First-principles data

Within DFT (PBEsol), AgCr<sub>2</sub>O<sub>8</sub>Sc (space group I-4m2, No. 119) (under an applied pressure of 2.5 GPa) is found to have a volume of 11.9 Å³ per atom.

Ba2Zn4Al2SiGe (space group Amm2) was studied in DFT (PBEsol), where its volume equals 21.0 Å³ per atom.

Within hybrid DFT (HSE06), O<sub>6</sub>Pb<sub>2</sub>SnZr (space group Pmm2, No. 25) is found to have a volume of 14.1 Å³ per atom.

Within CHGNet 0.3.0 (machine-learned potential), CuPtSr<sub>2</sub> (space group P6<sub>3</sub>/mmc, No. 194) ((0001) plane strained biaxially by -1.5%) is found to have a volume of 32.0 Å³ per atom.

magnesium silicide (space group Fm-3m, No. 225) was studied in r²SCAN+D4, where its volume equals 21.0 Å³ per atom. Experiment gives it a volume of 21.22 Å³/atom (diffraction).

Within DFT (r2SCAN), AgSi<sub>4</sub>Ti<sub>4</sub> (space group C2/m, No. 12) is found to have a volume of 15.2 Å³ per atom.

Hf3Te (space group C2/m) (no spin) was studied in DFT (r2SCAN), where its volume equals 27.3 Å³ per atom.

Within r²SCAN+U, copper manganite (space group P4<sub>1</sub>22, No. 91) is found to have a volume of 10.5 Å³ per atom. Measurements on CuMn2O4 (Fd-3m) find a volume of 10.25 Å³/atom (diffraction).

FeNiRuAl (space group F-43m) was studied in DFT (r2SCAN), where its volume equals 12.5 Å³ per atom.

Within r²SCAN+rVV10, Ba2Ag3InBi4 (space group P-4m2) is found to have a volume of 30.2 Å³ per atom.

AuV<sub>8</sub> (space group I4/mmm, No. 139) ((001) plane strained biaxially by -2%) was studied in DFT (r2SCAN), where its volume equals 13.4 Å³ per atom.

CdInSbTe (space group R3m, No. 160) was studied in DFT (r2SCAN), where its volume equals 35.3 Å³ per atom.

Within r²SCAN+rVV10, CdNa<sub>2</sub>S<sub>2</sub>Se<sub>2</sub>Sn (space group C2, No. 5) is found to have a volume of 24.3 Å³ per atom.

Ba<sub>2</sub>BiEuO<sub>6</sub> (space group P-1, No. 2) was studied in DFT (r2SCAN), where its volume equals 16.3 Å³ per atom.

Within DFT (r2SCAN), AsNa<sub>2</sub>O<sub>4</sub>Rb (space group I222, No. 23) is found to have a volume of 15.6 Å³ per atom.

Within DFT (r2SCAN), AsAuO<sub>3</sub> (space group C2/m, No. 12) is found to have a volume of 12.8 Å³ per atom.

Within DFT (r2SCAN), BiScSe<sub>3</sub> (space group P2<sub>1</sub>/m, No. 11) is found to have a volume of 28.2 Å³ per atom.

Within DFT (r2SCAN), Ag<sub>5</sub>Sc<sub>6</sub>Zn (space group Immm, No. 71) is found to have a volume of 19.7 Å³ per atom.

Within DFT (r2SCAN), NaLaS2 (space group R-3m) is found to have a volume of 25.6 Å³ per atom.

O<sub>2</sub>Zn<sub>3</sub> (space group Pmc2<sub>1</sub>, No. 26) was studied in DFT (r2SCAN), where its volume equals 12.5 Å³ per atom.

Within hybrid DFT (HSE06), HgSe<sub>4</sub>SnTl<sub>2</sub> (space group I-42m, No. 121) is found to have a volume of 29.3 Å³ per atom.

Al<sub>2</sub>S<sub>5</sub>Zr (space group P3m1, No. 156) was studied in r²SCAN+rVV10, where its volume equals 20.9 Å³ per atom.

Within DFT (r2SCAN), Cu<sub>6</sub>GeNbS<sub>8</sub> (space group P6<sub>3</sub>mc, No. 186) is found to have a volume of 18.9 Å³ per atom.

Within DFT (LDA), C<sub>3</sub>Mo<sub>4</sub> (space group R-3m, No. 166) is found to have a volume of 11.0 Å³ per atom.